DFT results

Calculations on alpha-Ta2C (ε_[0001] = +1%, uniaxial) with r²SCAN yield a density of states within about 0.2 eV of the Fermi level of 0.226 states/eV per atom, an energy relative to the unstrained cell of 2.012 meV/atom and a uniaxial stress, positive in tension of 4.564 GPa.
With LDA, we obtain for ZnLa2TiO6 [R-3] a computed band gap of 3.04 eV. As measured, ZnLa2TiO6 (P21/c) has a band gap of 3.9 eV (powder, diffuse reflectance).
Calculations on TaIBr4 [No. 12] with r²SCAN+D4 yield a density of 5.05 g/cm³ and an energy above competing phases of 6 meV/atom.
With VASP (PBE), we obtain for Al15Ga15In6N36 doped with cadmium a level above the valence edge of 0.3789 eV, a log10 of the hole capture coefficient of -6.83 cm³/s, a DLTS peak temperature of 191 K and a luminescence energy of 2.82 eV.
Calculations on B2 PdCu [Pm-3m] with LDA yield a mean Fermi velocity of 3.578 10⁵ m/s, a Drude plasma energy (mean over directions) of 5.978 eV and a resistivity times mean free path, ρλ (mean over directions) of 8.644 10⁻¹⁶ Ω m².
With PBE+D3, we obtain for wurtzite BP [P63mc] (+2% biaxial strain in the (0001) plane) (remark: without LO-TO splitting) a highest zone-center phonon frequency of 796 cm-1. In the lab, unstrained BP (zinc blende, F-43m) shows a highest zone-centre phonon of 794 cm⁻¹ (300 K, Raman scattering).
Calculations on a Ti_Ga center in K2NaGaAs2 [No. 15] (1 out of 4) with r²SCAN yield a largest spin moment on one atom of 0.793 μB.
With r²SCAN, we obtain for cubic CaF2 a volume of 13.5 Å³/atom. As measured, it has a volume of 13.50 Å³/atom (100 K, diffraction).
Calculations on PtBrF [P3m1] with r²SCAN+rVV10 yield a volume of 20.4 Å³/atom.
With r²SCAN, we obtain for SrPtGe [Pnma] (no spin) a formation energy of -0.85 eV/atom.
Calculations on Ti2Zn2GaAl3 [No. 65] with r²SCAN yield a phonon-limited resistivity at 300 K of 7.6 μΩ cm.
With r²SCAN, we obtain for CaRhBi [No. 139] (without spin polarization) a density of 8.09 g/cm³, a cohesive energy of 3.92 eV/atom and a states at Fermi level of 0.871 per eV per atom.
Calculations on CaSrO4 [No. 97] (ε_[001] = +1.5%, uniaxial) with PBEsol yield a lowest optical phonon at the zone centre (negative if imaginary) of 156.7 cm⁻¹.
With r²SCAN+U, we obtain for LiNiMn2F7 [No. 74] a density of 4.11 g/cm³ and an energy above competing phases of 95 meV/atom.
With r²SCAN+D4, we obtain for I-Cu2WS4 a formation energy of -0.53 eV/atom.
Calculations on RbCa(CO3)F [No. 187] with r²SCAN, of the electrons alone, at long wavelengths yield a refractive index of 1.546 and a birefringence of 0.112.